Computed values

U3ReO12 (space group Im-3m), (110) biaxial strain, ε = +2.25% by LDA+U => maximum spin magnetic moment on a single atom 0.803 μ_B
TaV2MoO6 (space group R3), (0001) biaxial strain, ε = +0.8% by PBEsol+U => maximum spin magnetic moment on a single atom 1.825 μ_B
MgMnSe2 (space group P-4m2), under 3 GPa by PBEsol+SOC => maximum spin magnetic moment on a single atom 4.241 μ_B, maximum magnitude of the site-projected orbital moment 0.013 μ_B
Sr4HgPb2 (space group R-3m), Ga(Pb) center, 1 in every 8 substituted by r2SCAN => maximum spin magnetic moment on a single atom 0.310 μ_B
RhSeSO8 (space group Cm) by B3LYP => maximum spin magnetic moment on a single atom 0.538 μ_B
Cs4CrSnBr12 (space group R-3m) by HSE06 => maximum spin magnetic moment on a single atom 2.849 μ_B
Zn2V3MnO8 (space group R-3m), (0001) biaxial strain, ε = +1.5% by HSE06 => maximum spin magnetic moment on a single atom 4.040 μ_B
SrCrO2 (space group P4/mmm), (100) biaxial strain, ε = +1% by vdW-DF2 => maximum spin magnetic moment on a single atom 3.134 μ_B
Cu2NiZrO4 (space group P2/m) by PBEsol+U => maximum spin magnetic moment on a single atom 1.778 μ_B
CuV2O6 (space group P-1), -2.4% biaxial strain in the (001) plane by rMS-RPBEl => maximum spin magnetic moment on a single atom 0.646 μ_B; vs experiment: unstrained CuV2O6 (triclinic, P-1): ordered moment = 0.7 μB (for Cu, 0 K, powder neutron diffraction with NMR extrapolation)
Sr2FeCuO4 (space group C2/m), under 4.5 GPa by AK13 => maximum spin magnetic moment on a single atom 2.763 μ_B
BaSrMnWO6 (space group F-43m) by mBJ => maximum spin magnetic moment on a single atom 4.484 μ_B
nickel oxide (space group R-3m), -3% [1-100] uniaxial strain by r2SCANh => maximum spin magnetic moment on a single atom 1.668 μ_B, E_strained − E_unstrained 6.859 meV atom⁻¹, uniaxial tensile stress (negative in compression) -8.023 GPa; vs experiment: unstrained NiO (NaCl type, rhombohedrally distorted, R-3m): ordered moment = 1.8 μB (for Ni)
wolframite-type manganese molybdate by PBEsol => maximum spin magnetic moment on a single atom 3.724 μ_B
Ni2BiPO7 (space group Cm), constrained to the Ni2VPO7 lattice by PBEsol+U => maximum spin magnetic moment on a single atom 1.751 μ_B
Al2IrCrO8 (space group Cmmm), constrained to the Sc2IrCrO8 lattice by HSE06 => maximum spin magnetic moment on a single atom 2.228 μ_B
stannite-type CuMn2InSe4 (space group I-42m) by AM05 => maximum spin magnetic moment on a single atom 4.134 μ_B
KGeVCl6 (space group C2), moments alternating up-down-up-down by PBEsol => maximum spin magnetic moment on a single atom 1.903 μ_B, energy relative to the ferromagnetically initialized solution 96.83 meV per V atom
double perovskite Sc2MnNiO6, (010)-oriented surface, 8.0-Å-thick slab by r2SCAN (remark: not the ground state) => maximum spin magnetic moment on a single atom 2.671 μ_B
BaVF6 (space group R-3m), (11-20)-oriented surface, 7.4-Å-thick slab by r2SCAN => maximum spin magnetic moment on a single atom 0.824 μ_B
CrC (space group Fm-3m), -2% biaxial strain in the (001) plane by WC (remark: doubtful) => maximum spin magnetic moment on a single atom 0.000 μ_B
Co2PdSiO4 (space group Fmm2), (001) biaxial strain, ε = +3% by HSE06 => maximum spin magnetic moment on a single atom 2.648 μ_B
LiOsCl6 (space group R-3) by HSE06 (remark: doubtful: two programs disagree under PBEsol) => maximum spin magnetic moment on a single atom 2.149 μ_B
LiVPO5 (space group Aem2) by HSE03 => maximum spin magnetic moment on a single atom 1.029 μ_B
K2RuI6 (space group Fm-3m) by LDA => maximum spin magnetic moment on a single atom 1.248 μ_B
Ba2NiN2 (space group I4/mmm), (001)-oriented surface, 18.9-Å-thick slab by r2SCAN+rVV10 => maximum spin magnetic moment on a single atom 1.080 μ_B
rubidium tetrachloromanganate(II) (space group I4/mmm) by PBEsol => maximum spin magnetic moment on a single atom 4.328 μ_B; vs experiment: ordered moment = 4.4 μB (tetragonal, for Mn, 4.2 K)
NbMoSeTe3 (space group P3m1) by N12-SX => maximum spin magnetic moment on a single atom 0.339 μ_B
Mn2VPO7 (space group Cm), neutral V interstitial, 33-atom cell by RS-DDH => maximum spin magnetic moment on a single atom 4.600 μ_B
CoNi7Si2 (space group I4/mmm) by r2SCAN (remark: not the ground state) => maximum spin magnetic moment on a single atom 2.123 μ_B
Na2Li2NpO5 (space group Cm) by HSE12s => maximum spin magnetic moment on a single atom 1.036 μ_B
Sr2FeTaO6 (space group P4/mmm), (001) biaxial strain, ε = +2% by HSE06 => maximum spin magnetic moment on a single atom 4.253 μ_B